DFT results

Calculations on AgSbSe₃ (C2/m, no. 12) with DFT-LDA yield a calculated band gap Eg of 0.00 eV.

With r2SCAN+rVV10 with HSE06 band edges, we obtain for Si on the Al site in AgAlSiSe₄ (I-4, no. 82) (remark: further charges may be stable) a zero-phonon line for hole capture in charge state -1 of 2.03 eV, a lattice relaxation energy for hole capture by the -1 charge state of 0.56 eV, a mean energy of the phonons coupled to hole capture by a centre of charge -1 of 24 meV, a lower bound on the HR factor for hole capture at charge -1 of 23.1, a ΔEb (classical, nonradiative hole capture, q = -1) of 0.96 eV and a peak emission energy Eem for hole capture at charge -1 (if radiative) of 1.47 eV.

With r2SCAN with HSE06's shift, we obtain for amorphous Sb29Ge21In10Se40 (remark: a learned potential made the glass) a refractive index at 1550 nm of 4.458.

Calculations on β-BiB3O6 (P21/c) with r2SCAN meta-GGA yield a hull distance of 6 meV atom⁻¹, a cohesive energy (E_coh) of 6.09 eV/atom, a mass per unit volume of 5.40 g/cm^3 and a SOC-corrected formation energy of -2.250 eV/atom. As measured, BiB3O6 (α, C2) has a density of 5.033 g/cm³ (single crystal).

With AM05, we obtain for B20 NiSi (P2₁3, no. 198) (+2.4% uniaxial deformation along [111]) an atomic volume of 11.2 Å3/atom. Measurements on unstrained NiSi (Pnma) find a volume of 12.10 Å³/atom (diffraction).

With HSE06+SOC, we obtain for the Ge₁₋ₓSnₓ (x = 0.125)–Si₁₋ₓGeₓ (x = 0.90625) heterointerface, strained to Ge₀.₉Sn₀.₁ (001) a conduction band offset of Si₀.₀₉₃₇₅Ge₀.₉₀₆₂₅ with respect to Ge₀.₈₇₅Sn₀.₁₂₅ of 0.187 eV, a valence band offset of Ge₀.₈₇₅Sn₀.₁₂₅ with respect to Si₀.₀₉₃₇₅Ge₀.₉₀₆₂₅ of 0.116 eV, a calculated Eg(Ge₀.₈₇₅Sn₀.₁₂₅) of 0.280 eV and a calculated Eg(Si₀.₀₉₃₇₅Ge₀.₉₀₆₂₅) of 0.584 eV.

Calculations on BaSr₂Ti₃O₉ (P4/mmm, no. 123) (+1% (100) biaxial strain) with GGA-PBEsol yield a lattice parameter c of 11.88 Å, a mass per unit volume of 5.433 g/cm^3, a mean nearest-neighbor separation of 2.122 Å, a d_min(Ba–first shell) of 2.779 Å, a longest Ba–X distance (X = first-shell neighbor) of 2.848 Å and an out-of-plane strain normal to (100) of -0.615 %.

With GGA-PBEsol, we obtain for InB4N2As3 (R3m) an electronic density of states near the Fermi level (within about 0.2 eV) of 0.115 states/eV per atom.